Simulation summary

Compound, Space group, System, Method, Remark, Result, measured
rhombohedral TiHSeCl, R3m, -, HSE06, -, calculated electronic band gap 2.00 eV, -
monoclinic Au₇Ag₂In₂, C2/m, uniaxial strain ∥ [001]: +1%, WC, -, electronic density of states near the Fermi level (within about 0.4 eV) 0.285 states/eV per atom, -
tetragonal SnF₄, I4/mmm, -, HSE06+D3, -, E_f -2.50 eV atom⁻¹, formation enthalpy = -1171 kJ/mol
tetragonal ZnIn₂SnAs₄, I4̄2m, holes, r2SCAN + SOC, "The undoped crystal's own electrons and holes change the coefficient by 10 μV/K or more up to 10¹⁸ per cm³ at 300 K, up to 10¹⁹ at 600 K and up to 10¹⁹ at 900 K, and the second set's often at heavier doping and lower temperature too. Those values, of which some even have their sign reversed, hang on the gap, and on giving electrons and holes the same relaxation time. r2SCAN usually makes a gap too narrow. HSE06 gives these bands a gap of 0.49 eV", maximum PF/τ at 300 K 8.2 ×10¹⁰ W/(m K² s); maximum PF/τ at 600 K 29 ×10¹⁰ W/(m K² s); maximum PF/τ at 900 K 56 ×10¹⁰ W/(m K² s), -
ZnTe(110)/Fe₃Si interface, -, -, r2SCAN with HSE06 band edges, this method failed a lab check: a barrier's change between two contacts on one III–V crystal; this method failed a lab check: a barrier's change between two nitrides or other such compounds on Si or Ge, Schottky barrier height for electrons 1.22 eV; Schottky barrier height for holes 0.741 eV, -
orthorhombic YNiGa, Pnma, "neutral gallium vacancy, 24-atom simulation cell, with respect to the elemental phases", r2SCAN, -, defect formation energy 2.38 eV, -
rhombohedral Ca₂LaTaO₆, R3̄, -, PBEsol, -, "wavenumber of the lowest-lying optical phonon at the Brillouin zone centre (negative if imaginary) 117.1 cm⁻¹; direction-averaged optical dielectric constant 4.435; mean phonon thermal conductivity κph at a temperature of 300 K 3.487 W/(m K); phonon thermal conductivity κph in the plane normal to c at 300 K 3.519 W/(m K); lattice thermal conductivity parallel to c (300 K) 3.425 W/(m K); mean phonon thermal conductivity κph at 300 K, excluding phonon-isotope scattering 3.490 W/(m K)", -
ReRh2, Cmcm, at 2.5 GPa, PET-OMat-S (machine-learned potential), without LO-TO splitting, top zone-centre optical mode 259 cm⁻¹, -
tetragonal V₃Au₂, I4/mmm, -, r2SCAN, -, "plasma frequency 3.70 eV; Fermi velocity vF (rms) 3.44 ×10⁵ m/s; interconnect figure of merit ρλ 13.2 ×10⁻¹⁶ Ω m²; ωp,min 2.75 eV; ωp,max 4.09 eV; product of resistivity and electron mean free path along the most favourable axis 10.7 ×10⁻¹⁶ Ω m²", -
CuIn2PS2, I-4m2, holes, r2SCAN + SOC, "The undoped crystal's own electrons and holes change the coefficient by 10 μV/K or more up to 10¹⁸ per cm³ at 300 K, up to 10¹⁹ at 600 K and up to 10²⁰ at 900 K, and the second set's often at heavier doping and lower temperature too. Those values, of which some even have their sign reversed, hang on the gap, and on giving electrons and holes the same relaxation time. r2SCAN usually makes a gap too narrow. HSE06 gives these bands a gap of 0.97 eV", Seebeck coefficient α for a doping density of 1e+18/cm³ at 900 K -110 μV K⁻¹; Seebeck coefficient α for a doping density of 1e+19/cm³ at 900 K -56 μV K⁻¹; Seebeck coefficient α for a doping density of 1e+20/cm³ at 900 K 286 μV K⁻¹; Seebeck coefficient α for a doping density of 1e+21/cm³ at 900 K 179 μV K⁻¹, -
hexagonal Au₂Ga₂Al, P6₃/mmc, -, r2SCAN, "metallic, and in good metals electrons carry most of the heat", "ratio of bulk modulus to shear modulus 3.79; speed of sound (longitudinal) 3.76 km/s; transverse speed of sound 1.66 km/s; average sound velocity 1.88 km/s; TD 211 K; κL,min 0.56 W/(m K)", -
triclinic PbSbF₇, P1̄, -, r2SCAN and r2SCAN+rVV10, -, highest infrared-active longitudinal optical mode frequency 696 cm⁻¹, -
cubic Co₂FeAl, Fm3̄m, Ag in dilute solid solution, r2SCAN, it replaces Co; with a chemical potential of -0.45 eV for the replaced atom, enthalpy of dissolution of the solute from its elemental form 1.02 eV, -
rhombohedral Pb₈NiSi₆O₂₁, R3̄c, -, r2SCAN, the magnetic order is undecided, max. atomic moment 1.70 μ_B; magnetisation μ0M 0.00 T; E(lowest non-FM order) − E(FM) 0.0 meV per magnetic atom, -
hexagonal YCoP, P6₃/mmc, -, r2SCAN + SOC, -, MAE per unit volume -0.64 MJ/m³; magnetocrystalline anisotropy energy -0.20 meV per magnetic atom; μ₀M_spin 0.13 T, -
monoclinic K₄Ge(P₂S₆)₂, C2/c, -, revTPSS, -, volume per atom 27.9 A^3/atom, "volume = 25.91 Å³/atom (293 K, diffraction)"
rhombohedral Ti₂Pt₂GeC, R3m, -, r2SCAN, -, wavenumber of the lowest-lying optical phonon at the Brillouin zone centre (negative if imaginary) 63.37 cm⁻¹, -
orthorhombic Cs₃Li₂Br₅, Imm2, -, r2SCAN+rVV10, -, Li–Br nearest-neighbor distance 2.48 Å; Cs–Br nearest-neighbor distance 3.63 Å, -
tetragonal Hg₃BeSe₄, I4̄2m, -, evGW0 from r2SCAN, -, evGW0 direct band gap 0.81 eV, -
triclinic Pt(IO₃)₄, P1̄, -, r2SCAN+rVV10, -, conduction-band effective mass 1.90 m_0, -
NpAlGa, P6/mmm, +1.2% biaxial strain in the (0001) plane, optB86b-vdW, -, magnetic moment 1.16 μ_B/atom, -
Zn2Ga3MoO8, P4322, -, HSE06, -, calculated Eg^dir 2.15 eV, -
Rh(111)/ZnTiO₃(0001) stack, -, -, r2SCAN+rVV10, this method failed a lab check: a work of adhesion's change between two substrates, interface separation energy 1.32 J/m2; W_adh (upper limit 2 × metal surface energy) 1.32 J/m2; wetting angle θ 120 deg, -
tetragonal SnGeO₄, I4₁md, "antimony dopant on a germanium site, doped with 16.7% antimony", r2SCAN, -, cell parameter a 6.564 Å; c-axis lattice parameter 6.164 Å; average of the 6 shortest interatomic distances from the doping site 2.021 Å; volume change per atom 3.301 %, -
tetragonal Cu₄CrTe₄, I4̄2m, -, r2SCAN, -, Cu 3d projected DOS at the Fermi level (states/eV per Cu atom) 0.20; Cr 3d projected DOS at the Fermi level (states/eV per Cr atom) 0.94; Te 5s projected DOS at the Fermi level (states/eV per Te atom) 0.014; Te 5p projected DOS at the Fermi level (states/eV per Te atom) 0.45, -
hexagonal NbRhGa, P6̄m2, -, r2SCAN, -, Rh–Ga nearest-neighbor distance 2.50 Å; nearest-neighbour spacing d(Nb–Nb) 2.83 Å, -
Y3PdAl3Si2, P-62m, -, r2SCAN, -, "plasma energy ħω_p 3.1 eV; vF,rms 0.45 ×10⁶ m/s; electron–phonon coupling-weighted log-average phonon energy ħω_log 21 meV; coupling-weighted RMS phonon energy 25 meV; EPC constant λ × second moment of the phonon energy ⟨ω²⟩ 280 meV²; λ-weighted median phonon energy 21 meV", -
triclinic C₁₂H₁₃NO₃RuSi, P1̄, -, r2SCAN+rVV10, -, avg. Bader vol. (N) 12.5 Å^3; avg. Bader vol. (H) 6.8 Å^3; avg. Bader vol. (Ru) 15.1 Å^3; avg. Bader vol. (Si) 4.5 Å^3; avg. Bader vol. (C) 12.0 Å^3; avg. Bader vol. (O) 19.7 Å^3, -
orthorhombic BaCuScSe₃, Cmcm, -, r2SCAN, -, magnitude of the Cu quadrupole coupling constant 3.02 MHz; highest zero-field quadrupole resonance frequency of the Cu nuclei 1.58 MHz; electric field gradient Vzz at Sc 0.77 ×10²¹ V/m²; scandium electric field gradient (EFG) asymmetry parameter 0.41; magnitude of the Sc quadrupole coupling constant 4.09 MHz; highest zero-field quadrupole resonance frequency of the Sc nuclei 0.861 MHz, -
tetragonal NbMnGa, I4mm, -, PBEsol, -, K0 181 GPa, -
orthorhombic La₇SbAs₅, Cmcm, -, r2SCAN+rVV10, -, distance to the convex hull 5 meV per atom; cohesive energy per atom 5.33 eV atom⁻¹; crystal density 6.03 g cm⁻³; heat of formation with spin-orbit effects included -1.661 eV atom⁻¹, -
triclinic Gd₄Zr₃O₁₂, P1̄, "XPS O 1s signal, reference: IrO2, in space group 136", r2SCAN, -, VBM-referenced binding energy (BE) 527.58 eV; ΔBE -2.42 eV; ΔBE (initial-state contribution) -3.87 eV; core-hole screening contribution to the binding energy shift 1.45 eV, -